Computed values

LaMg6Si2 in P4/mmm / r2SCAN / shear modulus: 38.0 GPa / E: 92.4 GPa / transverse contraction ratio: 0.22 / density ρ: 2.86 g cm⁻³ / bulk modulus (K): 54.0 GPa / universal elastic anisotropy index: 0.11
BaAl2Sb2O7 in R32, n-type carriers / r2SCAN+SOC / Seebeck coefficient (1e+18 cm⁻³ doping, 900 K): -703 uV/K / Seebeck coefficient (1e+19 cm⁻³ doping, 900 K): -504 uV/K / Seebeck coefficient (1e+20 cm⁻³ doping, 900 K): -306 uV/K / Seebeck coefficient (1e+21 cm⁻³ doping, 900 K): -112 uV/K
Mg2Pb in Fm-3m / r2SCAN+D3 / cell volume per atom: 26.0 Å3/atom; vs expt.: volume = 26.62 Å³/atom (diffraction)
C7H9NOS in P21/c / r2SCAN+rVV10 shifted to the HSE06 gap / n (λ = 589 nm, E nearly ⊥ bc): 1.71 / b-axis refractive index at 589 nm: 1.79 / refractive index at 589 nm at 5° to the c axis: 1.88
U2Mn3Si5 in P4/mnc / r2SCAN / cell volume per atom: 15.4 Å3/atom
CaFeIn3O4 in Cm / r2SCAN / formation energy: -1.69 eV/atom
FeSbS in P21/c, substitutional F impurity at the S site (FS) / r2SCAN with HSE06 band edges (remark: further charges may be stable) / zero-phonon energy for electron capture at a centre of charge +1: 0.88 eV / lattice relaxation energy for electron capture by the +1 charge state: 0.17 eV / avg. phonon energy (e⁻ capture at q = +1): 34 meV / S (Huang–Rhys, lower bound) for e⁻ capture at q = +1: 4.9 / classical energy barrier to non-radiative electron capture by the defect in charge state +1: 0.76 eV / photoluminescence peak energy for radiative recombination of a conduction-band electron with the defect in charge state +1: 0.72 eV
PdSi/InP(100) metal-semiconductor junction / r2SCAN / specific interfacial energy: 0.67 J m⁻²
Fe in R-3m / r2SCAN / mean net atomic charge of Fe from Bader analysis: 0.00 e
BaCa2Br6 in P-31m, uniaxial strain ∥ [0001]: +1.2% / r2SCAN / lowest zone-center optical phonon frequency (negative if imaginary): 26.44 1/cm
C6H4B2Cl6N2Se in C2/c / r2SCAN+rVV10 / formation energy: -0.44 eV/atom
ScPd4Zn3 in R-3m / r2SCAN / nearest-neighbour Pd–Zn distance: 2.56 Å / nearest-neighbour Sc–Pd distance: 2.72 Å